VRu2Ir5 (Cmmm)
functional: PBE
crystal density: 17.82 g/cm^3
energy relative to the most stable decomposition products: 93 meV per atom
cohesive energy: 7.13 eV atom⁻¹
DOS(EF): 0.96 per eV per atom

B2AsP (I-42d)
functional: r²SCAN
crystal density: 4.19 g/cm^3
energy relative to the most stable decomposition products: 17 meV per atom
cohesive energy: 4.95 eV atom⁻¹

GaAl3N4 (Cm)
functional: PBE
average distance from Ga to its 4 nearest neighbors: 1.958 Å

ScNbAs2 (P63/mmc)
functional: r²SCAN
net magnetic moment μ: 0.00 Bohr magnetons per atom

YbThB4C4 (P4/m)
functional: r²SCAN
bulk elastic modulus: 181 GPa

cobalt monophosphide (Pnma)
functional: r²SCAN
shear modulus: 118 GPa
elastic modulus (E): 296 GPa

ordered Sc0.5In0.5BN2 (P3m1), superlattice period 2 + 2
functional: PBEsol
crystal density: 4.827 g/cm^3
mean distance to the closest neighbouring atom: 1.697 Å
a-axis lattice constant: 3.046 Å
lattice constant c: 20.32 Å
average distance from Sc to its 4 nearest neighbors: 2.009 Å
average distance from In to its 4 nearest neighbors: 2.071 Å

CuMnO3 (Imm2)
functional: r²SCAN
cell volume per atom: 9.2 Å³ per atom

β-cristobalite silica (I-42d), (001) plane strained biaxially by +1%
functional: LDA
computed minimum vertical band gap: 5.564 eV
expt.: unstrained SiO2 (P42/mnm): optical gap 8.75 eV (single crystal, 290 K, optical absorption threshold)

AcPd2Ga2(001) slab (I4/mmm)
functional: RPBE
energy of hydrogen adsorption with the revised Perdew–Burke–Ernzerhof (RPBE) functional: -0.29 eV
RPBE-calculated adsorption energy E_ads for CO: -0.98 eV
RPBE adsorption energy difference ΔE_H − ΔE_CO: 0.69 eV

PbBrF (P4/nmm)
functional: r²SCAN
electronic contribution to the dielectric constant from r2SCAN: 4.82

GdHfTa3C5 (Cm)
functional: r²SCAN
largest local moment: 6.84 μB
saturation magnetisation μ_0M_s: 0.00 T
abs(P(EF)): 0.0 %
energy by which FM order is favored over the best competing order: -8 meV per magnetic atom

AgBS3 (Cc)
functional: r²SCAN
crystal density: 3.88 g/cm^3
energy relative to the most stable decomposition products: 8 meV per atom
cohesive energy: 3.89 eV atom⁻¹

B2 YMg (Pm-3m)
functional: PET-OMAD-S (machine-learned potential)
Hill-averaged shear modulus GH: 21.43 GPa
Young's modulus (Voigt–Reuss–Hill average): 54.70 GPa
elastic constant C11: 51.54 GPa
elastic constant C12: 35.35 GPa
elastic constant C44: 40.14 GPa
Poisson's ratio (Hill): 0.276
expt.: shear modulus 26.8 GPa (Voigt average from measured stiffnesses), C11 53.3 GPa, C12 36.4 GPa, C44 39 GPa

In2AlN2Sb (I-4m2)
functional: PET-MAD-S 1.6 (machine-learned potential)
lowest zone-center optical phonon frequency (negative if imaginary): -65.06 cm⁻¹

InCrSn2Se6 (P-31m)
functional: r2SCAN+rVV10
crystal density: 5.47 g/cm^3
energy relative to the most stable decomposition products: 72 meV per atom
cohesive energy: 3.49 eV atom⁻¹
DOS(EF): 0.20 per eV per atom